Computed values

We ran r2SCAN on Ni3InAlSe2 (R-3m) and found that its mass density is 7.08 g/cm³, its E_hull (compound itself excluded from the hull) is 205 meV atom⁻¹, its E_coh per atom is 3.92 eV/atom and its electronic DOS g(EF) is 0.46 per eV per atom.

When rock-salt LuS (Fm-3m) is calculated with PBEsol (remark: doubtful), the dimensionless electron–phonon coupling λel-ph is 0.728.

When LuSi2TaO8 (I-4) ((001) biaxial strain, ε = +1.2%) is calculated with PBE, the harmonic average of the effective mass of holes over crystal directions is 1.528 m₀, the E(ε) − E(0) is 3.920 meV atom⁻¹ and the mean in-plane stress (negative in compression) is 5.509 GPa.

When Na3SnSb3Te7 (R3) is calculated with r2SCAN+rVV10, the mh* along the heaviest direction is 0.38 m₀, the splitting between the top two valence bands at the VBM is 0.71 eV, the minimum CB to CB+1 separation ΔE_min around the CBM is 0.07 eV, the smallest separation ΔE_min to the next band for near-edge hole states is 0.45 eV and the electron Fermi surface complexity factor is 17.1.

We ran r2SCAN+D4 on XeF4 (P21/c) and found that its lattice energy (E_latt) is 61.0 kJ/mol.

We ran PBE on GaAs (P6_3/mmc) (at 8 GPa) and found that its N(EF) is 0.383 states/eV per atom.

We ran r2SCAN on LiVH4 (P4/mmm) and found that its mass density is 2.49 g/cm³, its E_hull (compound itself excluded from the hull) is -4 meV atom⁻¹, its E_coh per atom is 2.90 eV/atom and its electronic DOS g(EF) is 0.05 per eV per atom.

When CaZn2N2 (P-3m1) is calculated with r2SCAN, the mass density is 5.39 g/cm³, the E_hull (compound itself excluded from the hull) is -95 meV atom⁻¹ and the E_coh per atom is 3.47 eV/atom.

We ran LDA on ordered MoSe1.5Te0.5 (P3m1) ((0001) biaxial strain, ε∥ = +1.5%, ε⊥ = 0) and found that its harmonic average of the effective mass of holes over crystal directions is 1.045 m₀, its E(ε) − E(0) is 5.888 meV atom⁻¹ and its mean in-plane stress (negative in compression) is 3.154 GPa.

As measured, ZnAl2O4 (Fd-3m) has a density of 4.62 g/cm³ (gahnite, 298 K, specific gravity). When ZnAl2O4 spinel (Fd-3m) is calculated with r2SCAN, the mass density is 4.62 g/cm³, the E_hull (compound itself excluded from the hull) is -66 meV atom⁻¹ and the E_coh per atom is 5.76 eV/atom.

When RaTe2 (C2/c) is calculated with PBEsol, the heat of formation is -1.1 eV/atom.

We ran r2SCAN+rVV10 on ZrMo2O8 (P-3m1) and found that its calculated minimum direct band gap is 3.67 eV.

When LuPtAuIn (F-43m) is calculated with PBE, the mass density is 14.18 g/cm³, the E_hull (compound itself excluded from the hull) is 49 meV atom⁻¹, the E_coh per atom is 4.54 eV/atom and the electronic DOS g(EF) is 0.43 per eV per atom.

As measured, NaOH (Cmcm) has a density of 2.03 g/cm³ and a cohesive energy of 999.75 kJ/mol (298 K). We ran PBE on NaOH (R-3) and found that its mass density is 1.41 g/cm³, its E_hull (compound itself excluded from the hull) is 34 meV atom⁻¹ and its E_coh per atom is 3.45 eV/atom.

We ran r2SCAN+rVV10 on UV2O6 (P-31m) and found that its mass density is 7.07 g/cm³, its E_hull (compound itself excluded from the hull) is 0 meV atom⁻¹, its E_coh per atom is 6.71 eV/atom and its electronic DOS g(EF) is 0.31 per eV per atom.

We ran PBEsol on Er3Tl (Pm-3m) and found that its full-QHA αV/3 at 300 K (PBEsol) is 15.9 ppm/K and its PBEsol percentage of the other modes' thermal expansion cancelled at 300 K by phonons that stiffen on expansion is 0.0 %.

We ran r2SCAN on V3B2P2 (P63/mmc) (no spin) and found that its mass density is 5.22 g/cm³, its E_coh per atom is 5.60 eV/atom and its electronic DOS g(EF) is 0.34 per eV per atom.

When CoFeO3 (Pna2_1) is calculated with r2SCAN, the maximum local moment m_max is 3.68 μ_B.

We ran r2SCAN's bands fitted to HSE06's (with spin-orbit coupling) on KTaN2 (I-42d) (temperature: 300, bands: hse06, carriers: holes, doping: 19) and found that its input bandgap (HSE06+SOC) is 3.65 eV.

When ordered HgTe0.5Se0.5 (P3_221) is calculated with r2SCAN+rVV10, the heat of formation is -0.2 eV/atom.

When RbMg8Se8Br (Pmc21) is calculated with r2SCAN, the net magnetization is 0.0 Bohr magnetons per atom.

Experimentally, MnSe (P63mc) has a volume of 24.70 Å³/atom (diffraction). When NiAs-type MnSe is calculated with r2SCAN, the mean atomic volume is 20 Å³ per atom.

We ran PBE on Na2Te (Fm-3m) and found that its shear modulus μ is 11.2 GPa and its Young's modulus is 28 GPa.

We ran r2SCAN, of the electrons alone, at long wavelengths on LaBiOS2 (P21/m) and found that its n_max − n_min is 0.962 and its index of refraction is 3.197.